{"formula": "CsYF4", "sg": "Fmmm", "xc": "r²SCAN", "ρ [g cm⁻³]": 4.49, "energy relative to competing phases [meV/atom]": 38, "cohesive energy [eV/atom]": 5.34}
{"formula": "Ag3Yb", "sg": "Pm-3m", "xc": "GGA-PBE", "ρ [g cm⁻³]": 9.70, "energy relative to competing phases [meV/atom]": 120, "cohesive energy [eV/atom]": 2.45, "N(E_F) [per eV per atom]": 0.78}
{"formula": "Ag2FeO3", "sg": "C2/m", "xc": "r²SCAN+U", "ρ [g cm⁻³]": 6.78, "energy relative to competing phases [meV/atom]": 40}
{"formula": "AgLiS", "sg": "Cmcm", "xc": "vdW-DF-cx", "ρ [g cm⁻³]": 4.43}
{"formula": "Si2NCl5", "sg": "P-1", "xc": "r²SCAN+D4", "ρ [g cm⁻³]": 2.00, "energy relative to competing phases [meV/atom]": 29}
{"formula": "β-diplatinum silicide", "xc": "r²SCAN", "ρ [g cm⁻³]": 15.89, "energy relative to competing phases [meV/atom]": 122, "cohesive energy [eV/atom]": 5.99, "N(E_F) [per eV per atom]": 0.18, "observed": "density 16.271 g/cm³ (β, Fe2P type, X-ray density)"}
{"formula": "Bi2ICl", "sg": "Cm", "xc": "optB86b-vdW", "ρ [g cm⁻³]": 6.65, "energy relative to competing phases [meV/atom]": 40}
{"formula": "lutetium mononitride (LuN)", "sg": "Fm-3m", "xc": "r²SCAN+rVV10", "ρ [g cm⁻³]": 11.92, "energy relative to competing phases [meV/atom]": -754, "cohesive energy [eV/atom]": 6.85, "observed": "density 11.59 g/cm³ (NaCl type)"}
{"formula": "Co4YB4", "sg": "P42/n", "xc": "r²SCAN", "ρ [g cm⁻³]": 6.79, "energy relative to competing phases [meV/atom]": -21, "cohesive energy [eV/atom]": 5.75, "N(E_F) [per eV per atom]": 0.32}
{"formula": "CrB-type PbBa", "xc": "GGA-PBEsol", "ρ [g cm⁻³]": 7.159, "mean nearest-neighbour distance [Å]": 3.368, "cell length a [Å]": 5.296, "lattice constant b [Å]": 12.63, "cell length c [Å]": 4.778, "average Pb-site bond length (2 nearest neighbors) [Å]": 3.101, "observed": "a = 5.29, b = 12.6, c = 4.78 Å (on the paper's own axes)"}
{"formula": "cadmium metagermanate (CdGeO3)", "sg": "R-3c", "xc": "r²SCAN", "ρ [g cm⁻³]": 7.52, "energy relative to competing phases [meV/atom]": 88, "cohesive energy [eV/atom]": 4.25, "observed": "CdGeO3 (diopside type, C2/c): density 5.7 g/cm³ (direct density measurement)"}
{"formula": "BaRa2I3F3", "sg": "P4/nmm", "xc": "r²SCAN", "ρ [g cm⁻³]": 6.17, "energy relative to competing phases [meV/atom]": 2, "cohesive energy [eV/atom]": 4.42}
{"formula": "CoLuSi", "sg": "P63/mmc", "xc": "r²SCAN", "ρ [g cm⁻³]": 8.99, "energy relative to competing phases [meV/atom]": 151, "cohesive energy [eV/atom]": 5.14, "N(E_F) [per eV per atom]": 0.76}
{"formula": "MoTa3C2", "sg": "P3m1", "xc": "GGA-PBEsol", "ρ [g cm⁻³]": 13.83, "mean nearest-neighbour distance [Å]": 2.152, "cell length a [Å]": 3.085, "cell length c [Å]": 9.656, "average Mo-site bond length (3 nearest neighbors) [Å]": 2.116}
{"formula": "Ca3Pb3Ir2O12", "sg": "P1", "xc": "r²SCAN", "ρ [g cm⁻³]": 8.06, "energy relative to competing phases [meV/atom]": 35, "cohesive energy [eV/atom]": 4.88, "N(E_F) [per eV per atom]": 0.03}
{"formula": "lead(II) telluride (PbTe)", "sg": "P63/mmc", "xc": "r²SCAN+rVV10", "ρ [g cm⁻³]": 7.98, "energy relative to competing phases [meV/atom]": 44, "cohesive energy [eV/atom]": 3.23, "observed": "PbTe (Fm-3m): cohesive energy 465 kJ/mol (heats of formation); PbTe (cubic, Fm-3m): density 8.2459 g/cm³"}